Simulation summary

| Crystal | Symmetry | Case | Functional | Cell volume per atom [Å³ per atom] | measured |
|---|---|---|---|---|---|
| KF | Fm-3m | +1.5% biaxial strain in the (001) plane | PW91 | 20.2 | unstrained KF (Fm-3m): volume = 19.11 Å³/atom (diffraction) |
| Au4 Mg1 Pd1 Zn4 | R-3m | - | r2SCAN meta-GGA | 15.6 | - |
| Co3 Ge2 Sc3 Si1 | P-62m | - | r2SCAN meta-GGA | 15.3 | - |
| AgBiTe3 | R3m | - | GGA-PBEsol | 31.2 | - |
| Al1 Ca1 Ir1 | Pnma | - | GGA-PBE | 19.6 | - |
| Ga1 Ge1 Ru2 | P4/mmm | - | r2SCAN meta-GGA | 13.5 | - |
| Cs2AgGdBr6 | Fm-3m | - | GGA-PBEsol | 34.5 | - |
| Ag2 Ba1 S2 | I4/mmm | - | r2SCAN meta-GGA | 22.7 | Ag2 Ba1 S2 (P-3m1): volume = 23.97 Å³/atom (diffraction) |
| Li3Si | P63/mmc | - | GGA-PBE | 16.6 | - |
| aluminium phosphate | P-43n | - | r²SCAN+rVV10 | 19.0 | volume = 20.62 Å³/atom (295 K, diffraction) |
| H2 Li1 Pd1 | P4/mmm | - | r2SCAN meta-GGA | 7.8 | - |
| sodium trichloride | R-3m | - | r2SCAN meta-GGA | 28.9 | - |
| LiZnGe | P4/nmm | - | r²SCAN+rVV10 | 16.5 | LiZnGe (P-6m2): volume = 16.49 Å³/atom (diffraction) |
| rock-salt TiN | Fm-3m | +2.4% uniaxial strain along [111] | GGA-PBEsol | 9.4 | unstrained TiN (Fm-3m): volume = 9.49 Å³/atom (diffraction) |
| Cs1 Lu1 S2 | I-42d | - | HSE06 hybrid DFT | 36.9 | - |
| B1 Ni6 P2 | I4/mmm | - | r2SCAN meta-GGA | 10.9 | - |